First-principles data

| crystal | symmetry | functional | shear modulus of a randomly oriented polycrystal [GPa] | isotropic modulus of elasticity E [GPa] | polycrystalline Poisson's ratio ν | C11 [GPa] | C12 [GPa] | C13 [GPa] | experiment |
|---|---|---|---|---|---|---|---|---|---|
| orthorhombic CaGeO3 perovskite | - | HSE06 hybrid DFT | 117 | 294 | 0.256 | 344 | 130 | 113 | shear modulus = 109.5 GPa (ultrasonic interferometry with synchrotron X-rays) |
| bcc Nb | - | AM05 | 31.2 | 88.6 | 0.419 | 265 | 141 | 141 | shear modulus = 37.5 GPa (bcc), Young's modulus = 103 GPa (bcc, 298 K), Poisson's ratio = 0.397 (293 K, isotropic aggregate), C11 = 247 GPa (single crystal, 300 K), C12 = 134.5 GPa (bcc, single crystal, 300 K) |
| alpha-AlC2Ti3 | - | MS2 | 140 | 329 | 0.175 | 382 | 78.3 | 71.2 | shear modulus = 124 GPa (295 K, pulse-echo ultrasound), Young's modulus = 297 GPa, Poisson's ratio = 0.2 (295 K, pulse-echo ultrasound) |
| cubic perovskite KNbO3 | - | AM05 | 119 | 294 | 0.236 | 408 | 74.6 | 74.6 | C11 = 255 GPa (cubic perovskite), C12 = 80 GPa (cubic perovskite) |
| L12 Rh3Zr | - | vdW-DF2 | 87.1 | 224 | 0.283 | 256 | 130 | 130 | - |
| tetragonal CeO4V | I4_1/amd | RPBE | 36.5 | 95.0 | 0.302 | 141 | 14.6 | 52.8 | - |
| rutile MnF2 | P42/mnm | optB88-vdW | 26.7 | 73.0 | 0.367 | 103 | 85.0 | 74.9 | shear modulus = 31.65 GPa (rutile, 300 K, Hill average of single-crystal constants, pulse ultrasonic), Poisson's ratio = 0.346 (rutile, 298 K, Hill average from single-crystal elastic constants, ultrasonic pulse), C11 = 103 GPa (rutile, single crystal, ultrasonic light diffraction), C12 = 82 GPa (single crystal, 200 K, ultrasonic velocity), C13 = 70.7 GPa (rutile, single crystal, 300 K, ultrasonic velocity) |
| rock salt BaSe | - | revPBE+D3 | 21.9 | 55.1 | 0.258 | 92.6 | 10.7 | 10.7 | - |